## In-Sn-Bi compound In4Sn4Bi3 (space group #2)
r2SCAN+rVV10 results
atomic volume: 28.3 Å³ per atom

## KSb (space group P212121)
r2SCAN+rVV10 results
ΔEf: -0.56 eV atom⁻¹
experiment: KSb (P21/c): formation enthalpy = -83 kJ/mol (298 K, thermochemical tables)

## Pb4ZnS3Se2 (space group I4mm)
PET-OMat-S (machine-learned potential) results
frequency of the lowest Γ-point optical mode (negative values denote imaginary frequencies): -110.3 cm^-1

## strontium bismuth tin sulfide (SrBi2SnS6) (space group #146), (10-11) facet, outermost layer a half-occupied layer of S, subsurface Bi, S and S, from the bulk band edges
HSE results
surface electron affinity: 4.26 eV